DFT results

barium palladium protactinium oxide (Ba₃Pd₂PaO₉) (space group P3̄m1); hybrid DFT (HSE06); calculated energy gap 0.00 eV
rubidium titanium tin chloride (RbTiSn₂Cl₈) (space group P1̄); hybrid DFT (HSE06); calculated energy gap 2.75 eV
Ag₂CuP₄O₁₂ (space group C2/c); hybrid DFT (HSE06); calculated energy gap 3.40 eV
tetraphosphorus triselenide (P₄Se₃) (space group R3m); r2SCAN+rVV10; calculated energy gap 1.71 eV
Ba-Ca-Ag compound BaCa₄Ag₂ (space group P2₁/m); DFT (r2SCAN); calculated energy gap 0.00 eV
thallium yttrium zinc sulfide (TlYZnS₃) (space group Cmcm); hybrid DFT (HSE06); calculated energy gap 3.16 eV
lithium thulium yttrium telluride (Li₄TmY₃Te₈) (space group R3̄m); hybrid DFT (HSE06) (remark: 4f levels left out); calculated energy gap 1.59 eV
A-type Pr2O3 (space group P-3m1); BEEF-vdW (remark: 4f levels left out); calculated energy gap 3.81 eV [lab value: band gap 3.8 eV (hexagonal)]
lithium aluminum carbide (LiAlC) (space group Pnma); r2SCAN+rVV10; calculated energy gap 1.26 eV
chalcopyrite CuGaS2 (space group I-42d); DD-r2SCANH with spin-orbit coupling; calculated energy gap 2.24 eV [lab value: band gap 2.5 eV (10 K, free-exciton photoluminescence)]
ordered Zn₄Al₀.₅Ga₀.₅ (space group C2/m); hybrid DFT (HSE06) (remark: doubtful: it relaxed to a cell whose proportions differ from the given one's by over 8%); calculated energy gap 0.00 eV
ScCuOTe (space group P4/nmm); hybrid DFT (HSE06); calculated energy gap 1.30 eV
Hf-Co-Al compound HfCo₂Al₅ (space group I4/mmm), (100) facet, t_film = 7.9 Å; hybrid DFT (HSE06); calculated energy gap 0.00 eV
platinum tin molybdenum sulfide (PtSnMoS₆) (space group P3m1), at the lattice parameters of PtSnMoSe₆; rev-vdW-DF2; calculated energy gap 0.00 eV
In3GaN4 (space group I-42m), +1% biaxial strain in the (001) plane; SCAN; calculated energy gap 0.19 eV
LiMn₂(P₂O₇)₂ (space group P1); hybrid DFT (HSE06); calculated energy gap 1.45 eV